MACE-MPA-0+D3(BJ) (machine-learned potential) gives GaAlTe3 in Cmc2_1, No. 36 a G_VRH of 15.44 GPa, a Young's modulus (Voigt–Reuss–Hill average) of 40.23 GPa, a Γ-point frequency of the computational cell's topmost phonon branch of 253.9 cm⁻¹ and a Poisson's ratio (Voigt–Reuss–Hill average) of 0.302. r2SCAN gives MgRhSn in P-62m an imaginary part of the interband dielectric function at 0.5 eV of 68, an imaginary part of the interband dielectric function at 0.75 eV of 51, an imaginary part of the interband dielectric function at 1 eV of 27, an imaginary part of the interband dielectric function at 1.25 eV of 22, an imaginary part of the interband dielectric function at 1.5 eV of 17 and an imaginary part of the interband dielectric function at 2 eV of 14. r2SCAN+rVV10 gives Ba3Sr2LaTe6 in C2/m, No. 12 an elastic constant C44 of 41.1 GPa, an elastic constant C55 of 18.0 GPa, an elastic constant C66 of 15.0 GPa, an elastic constant C15 of 11.3 GPa, an elastic constant C25 of -6.7 GPa and an elastic constant C35 of -5.8 GPa. r2SCAN+rVV10 gives a film of Al(111) on ZrSi2(001) a W_sep of 2.08 J/m^2, a work of adhesion Wad (at most 2γ_metal) of 2.06 J/m^2, an angle of contact of 0 ° and an equilibrium interfacial distance d0 of 2.00 Å. r2SCAN with spin–orbit coupling gives Fr2Na3Cl5 in Immm a r²SCAN bandgap including SOC of 4.78 eV. r2SCAN+U shifted to the HSE06 gap gives NaFeCr2O8 in C2/m, No. 12 a static refractive index n(0) of 2.17, a high-frequency dielectric constant of 4.69, a real refractive index (589 nm) of 2.30, an optical anisotropy Δn in the long-wavelength limit of 0.066, a birefringence Δn at 589 nm of 0.100 and an Abbe number Vd of 10. PBE+D3 gives orthorhombic silicon(IV) selenide in Ibam, No. 72 a unit-cell parameter a of 5.859 Å, a length of lattice vector b of 9.484 Å and a lattice parameter c of 5.838 Å. In the lab, it shows a = 5.998 Å (structure determination, on the paper's own axes). r2SCAN gives Sc4CPSe2 in P2/m, No. 10 a Sc 3d partial density of states at the Fermi level per eV per Sc atom of 0.45, a C 2p partial density of states at the Fermi level per eV per C atom of 0.052, a P 3p partial density of states at the Fermi level per eV per P atom of 0.049 and a Se 4p partial density of states at the Fermi level per eV per Se atom of 0.055. r2SCAN+U and HSE06 predicts that BaMn2Si2O7 in C2/c has a static k value of 10.2. r2SCAN with spin–orbit coupling gives FePd3 in I4/mmm, No. 139 an orbital contribution to the Fe magnetic moment with spins oriented along the c axis of 0.050 Bohr magnetons. r2SCAN predicts that Ti6Pd5Au in Cmmm has an average Bader volume of Ti of 10.9 Å3, an average Bader volume of Pd of 20.0 Å3 and an average Bader volume of Au of 22.5 Å3. r2SCAN predicts that FeNi5Pd2 in I4/mmm, No. 139 has a perceptual lightness L* of 87, a CIE a* of 0.00, a b* value of 5 and a C*ab of 5. r2SCAN+U gives Ba2CoNbO6 in I4/mmm (at 600 K) a lattice thermal conductivity (kL) of 2.7 W/(m·K), a monoisotopic lattice thermal conductivity of 2.7 W/(m·K), a lattice thermal conductivity at a grain size of 100 nm of 2.4 W/(m·K), a lattice component of thermal diffusivity of 0.93 mm²/s, a volumetric heat capacity at constant volume of 2.94 MJ/(m³ K) and an anharmonic linewidth/frequency (heat-capacity-weighted, %) of 6.3. r2SCAN predicts that Li on Zn's site next to interstitial H in zinc-blende ZnSe in F-43m has a (0/2-) thermodynamic transition level above the valence band edge of 1.82 eV. r2SCAN gives ZrCrPt14 in P4/mmm, No. 123 a Zr 4d partial density of states at the Fermi level per eV per Zr atom of 0.24, a Cr 3d partial density of states at the Fermi level per eV per Cr atom of 1.21 and a Pt 5d partial density of states at the Fermi level per eV per Pt atom of 1.12. r2SCAN predicts that Ba2Ag3GaAl4 in P-4m2 has a Ba-site Vzz of 3.11 ×10²¹ V/m², an EFG asymmetry parameter η at the Ba site of 0.65, a magnitude of the Ba quadrupole coupling constant of 17.7 MHz, a highest-frequency Ba NQR line of 9.47 MHz, a Ga-site Vzz of -4.63 ×10²¹ V/m² and an EFG asymmetry parameter η at the Ga site of 0.00.